DFT results

We ran optPBE-vdW on a slab cut parallel to the (010) plane of NiV2Se4 (approximately 8 Å thick) and found that its density of states within about 0.2 eV of the Fermi level is 0.801 states/eV per atom.
We ran rev-vdW-DF2 on SnPt2SSe5 [#156] and found that its density of states within about 0.2 eV of the Fermi level is 0.121 states/eV per atom.
We ran rev-vdW-DF2 on LuPt [#63] (using the YPt cell parameters) and found that its density of states within about 0.2 eV of the Fermi level is 0.641 states/eV per atom and its mean Fermi velocity is 4.969 10⁵ m/s.
When YMn2O6 [#162] is calculated with PBEsol+SOC, the density of states within about 0.2 eV of the Fermi level is 0.539 states/eV per atom, the largest spin moment on one atom is 2.366 μB and the largest orbital moment on one atom, in size is 0.024 μB.
We ran r²SCAN+D3(BJ)-ATM on CuAgIrBr6 [#146] (+2.4% (0001) biaxial strain) and found that its density of states within about 0.2 eV of the Fermi level is 0.714 states/eV per atom, its energy relative to the unstrained cell is 7.112 meV/atom and its mean in-plane stress, positive in tension is 1.820 GPa.
When ZnPo [Fm-3m] is calculated with GAM, the density of states within about 0.2 eV of the Fermi level is 0.705 states/eV per atom, the mean Fermi velocity is 5.778 10⁵ m/s, the shear modulus (Hill average) is 9.95 GPa, the Young's modulus (Hill average) is 26.85 GPa, the energy relative to the zinc blende structure is 335.4 meV/atom and the Poisson's ratio (Hill average) is 0.349.
When the (11-20) surface of Ru3Ni [#187] (t_film = 6.7 Å) is calculated with EV93, the density of states within about 0.2 eV of the Fermi level is 1.459 states/eV per atom.
We ran HSE06 on B5N2P2Sb [R3m] (remark: doubtful) and found that its density of states within about 0.2 eV of the Fermi level is 0.117 states/eV per atom.
We ran PBEsol on YPd7Si2 [#139] and found that its density of states within about 0.2 eV of the Fermi level is 0.292 states/eV per atom, its shear modulus (Hill average) is 56.46 GPa, its Young's modulus (Hill average) is 152.2 GPa, its elastic constant C11 is 237.0 GPa, its elastic constant C12 is 156.4 GPa and its elastic constant C13 is 112.9 GPa.
When Heusler Co2MnGa [Fm-3m] (-0.8% uniaxial strain along [110]) is calculated with MGGAC, the density of states within about 0.2 eV of the Fermi level is 0.670 states/eV per atom, the mean Fermi velocity is 2.311 10⁵ m/s, the spin polarisation near the Fermi level is 11.29 % and the largest spin moment on one atom is 3.112 μB. Experimentally, unstrained Co2MnGa (L21, Fm-3m) has an ordered moment of 3 μB (for Mn).
When AlB2-type CrB2 is calculated with r²SCAN+SOC, the density of states within about 0.2 eV of the Fermi level is 0.400 states/eV per atom, the largest spin moment on one atom is 2.163 μB and the largest orbital moment on one atom, in size is 0.010 μB. In the lab, it shows an ordered moment of 0.5 μB (hexagonal C32 (AlB2-type), single crystal, for Cr, neutron scattering).
We ran LDA on Pb2Ge3C [#44] (using the Sn2Ge3C cell parameters) (remark: doubtful) and found that its density of states within about 0.2 eV of the Fermi level is 0.134 states/eV per atom.
We ran HSEsol on the (110) surface of Sc4Ni5Zn [P4/mmm] (4.4 Å film) (remark: doubtful) and found that its density of states within about 0.2 eV of the Fermi level is 0.540 states/eV per atom.
When Cu2TeS [#36] (using the Ag2TeS cell parameters) is calculated with r2SCAN (remark: doubtful: a control may not isolate what it is meant to, or may not be quite as described), the density of states within about 0.2 eV of the Fermi level is 0.102 states/eV per atom.
When TiCrP [P-62m] (+2.4% biaxial strain in the (0001) plane, other dimensions held) is calculated with r2SCAN, the density of states within about 0.2 eV of the Fermi level is 0.520 states/eV per atom, the energy relative to the unstrained cell is 23.05 meV/atom and the mean in-plane stress, positive in tension is 11.55 GPa.
We ran PBEsol+D3(BJ) on face-centered cubic Al (+2.25% shear deformation between [001] and [110]) and found that its density of states within about 0.2 eV of the Fermi level is 0.374 states/eV per atom, its mean Fermi velocity is 14.72 10⁵ m/s, its energy relative to the unstrained cell is 1.327 meV/atom and its shear stress is 1.292 GPa.